Calculated properties

Formula, Space group, Theory, Result, observed
SrBaSeS, "R3m, No. 160", DFT (r2SCAN), n_o 2.144; refractive index for polarisation parallel to the c-axis 2.145, -
Cd3MgTe4, "Amm2, No. 38", r2SCAN and r2SCAN+rVV10, index of refraction for a-polarized light 2.597; refractive index for light polarized along the b axis 2.589; refractive index for polarisation parallel to the c-axis 2.589, -
MoTe2, P-6m2, r2SCAN and r2SCAN+rVV10, n_o 4.256; refractive index for polarisation parallel to the c-axis 2.653, "MoTe2 (2H, P63/mmc): refractive index 4.84 (at 1550 nm, in the basal plane, spectroscopic ellipsometry), refractive index 3.3 (at 1550 nm, along c, spectroscopic ellipsometry)"
Bi3TeO9B, "P63, No. 173", DFT (r2SCAN), n_o 2.178; refractive index for polarisation parallel to the c-axis 2.181, -